Ni2In-type SrF2 (space group P63/mmc) by r²SCAN -> me* 0.51 m_0
YNiMnZn (space group R3m) by LDA (remark: doubtful: it includes the strain energy of another functional's geometry) -> E_f 0.00 eV atom⁻¹
AgBS2 (space group R3c) by r²SCAN -> largest component of the Pockels tensor 3.93 pm/V, maximum n³r 47.4 pm/V, max. EO figure of merit n³r/εr (εr parallel to the field) 6.76 pm/V
LiAgScInO4 (space group P21/m), (101) slab by r²SCAN -> specific surface energy 0.82 J/m²
Na2Ir(OH)6 (space group P-1), (010) slab, top layer H, then O by r²SCAN+rVV10 -> site-projected magnetic moment of the outermost Ir atoms 0.48 μB
cubic magnesium phosphide, T/K = 600 by r²SCAN -> isotopically pure lattice thermal conductivity 3.6 W/(m·K), volumetric specific heat at constant volume 1.85 MJ/(m³ K), specific-heat-weighted anharmonic phonon linewidth in percent of frequency 2.5, 3rd-order/2nd-order force ratio in percent for thermal displacements with classical statistics 27
CsSe2 (space group C2/c) by r²SCAN+rVV10 -> absorption cross section per unit volume of a small sphere in water from 400 to 700 nm 12 μm²/μm³, absorption cross section per unit volume of a small sphere in water from 700 to 1350 nm 5.4 μm²/μm³
CsGdHgSe3 (space group Cmcm) by r²SCAN+rVV10 and PBEsol -> maximum polar-mode LO frequency ωLO 200 cm-1
Cs2GeP2 (space group Ibam), (100) in-plane biaxial strain of -2.4% by HSE06 (remark: without LO-TO splitting) -> highest optical phonon frequency at Γ 376 cm-1
NiTaO4 (space group I41md) by SOGGA -> largest atomic spin magnetic moment 0.782 μB
HfOsGe (space group P-62m) by r²SCAN -> mean atomic volume 16.3 Å³ per atom
hexagonal lithium potassium sulfate by r²SCAN (remark: signs depend on the cell's orientation) -> piezoelectric constant d14 -0.9 pC/N, piezoelectric constant d15 4.2 pC/N, piezoelectric constant d31 2.3 pC/N, piezoelectric constant d33 -3.8 pC/N [expt.: piezoelectric coefficient d15 = 0.9 pC/N, piezoelectric coefficient d31 = -2.35 pC/N, piezoelectric coefficient d33 = 5.2 pC/N]
Ba3GeO5 (space group R3m) by r²SCAN -> powder d_eff 3.41 pm/V, max. d_SHG (all polarizations parallel) 5.36 pm/V, Miller's delta 0.248 pm/V
GeSb2Te4 (space group R3m) by r²SCAN+rVV10 -> B/G 1.76, P-wave velocity VP 3.00 km s⁻¹, transverse speed of sound 1.70 km s⁻¹, mean sound velocity vm 1.89 km s⁻¹, θ_Debye 179 K, amorphous limit of the lattice thermal conductivity 0.36 W/(m·K) [expt.: GeSb2Te4 (trigonal layered septuple-layer structure with Ge/Sb site disorder, R-3m): Debye temperature = 164 K (single crystal, calorimetric, low-temperature heat capacity fit)]
Ba11Cd6Sb12 (space group C2/m) by HSE06 -> theoretical electronic band gap 0.68 eV
HfSnSi2CGe3 (space group Cm) by PET-MAD-S 1.6 (machine-learned potential) -> E_f 0.22 eV atom⁻¹
InSe2 (space group C2/m) by GW (G₀W₀@r²SCAN) -> theoretical smallest direct gap 1.37 eV, VBM quasiparticle weight Z 0.75, QP renormalization factor Z_CBM 0.78, theoretical fundamental gap including spin–orbit effects 1.02 eV, theoretical smallest direct gap including spin–orbit coupling (SOC) 1.37 eV
HfTiNbN3 (space group P3m1), B substituting for N (next to 3 Hf and 3 Nb), 1 in 27 by r²SCAN (remark: doubtful: the result may have an error that comes from the set-up or the analysis) -> N(E) within ~0.4 eV of EF 0.355 states/eV per atom
Mg4ZrN4 (space group P-1) by r²SCAN -> root-mean-square displacement of magnesium atoms along a at 298 K 0.081 Å, √⟨u_b²⟩ of Mg at 298 K 0.082 Å, Mg c-axis RMS displacement at 298 K 0.075 Å, root-mean-square displacement of zirconium atoms along a at 298 K 0.060 Å, √⟨u_b²⟩ of Zr at 298 K 0.060 Å, Zr c-axis RMS displacement at 298 K 0.060 Å
Cs2KTiF6 (space group Immm), (001) slab, top layer KTiF4, then F, from the bulk band edges by r²SCAN+U -> E_vac − E_CBM 1.19 eV
LaFeCoB2 (space group I-4m2) by r²SCAN -> electric field gradient Vzz at La -26.2 ×10²¹ V/m², EFG asymmetry (La) 0.00, abs(CQ) for La 131 MHz, highest La NQR frequency 28.0 MHz, electric field gradient Vzz at Fe 5.63 ×10²¹ V/m², EFG asymmetry (Fe) 0.00
Rb3AcBi2S6 (space group C2/m) by r²SCAN+rVV10 -> hull distance 0.0 meV/atom, energy of cohesion 3.84 eV atom⁻¹, crystallographic density Dx 5.10 g/cc, formation energy with SOC -1.291 eV atom⁻¹
CsKNaSb (space group P-3m1) by r²SCAN+rVV10 -> m* of holes parallel to the (001) plane 2.1 m_0, hole effective mass along [001] 4.6 m_0
C15H12BrNO (space group P21) by r²SCAN+rVV10 -> electron density-of-states effective mass 14 m_0, Nc at 300 K 1.3e+21 cm⁻³, splitting between the lowest and second-lowest conduction bands 0.00 eV, hole effective mass mh* 3.2 m_0, valence band DOS mass 4.7 m_0, NV (300 K) 2.6e+20 cm⁻³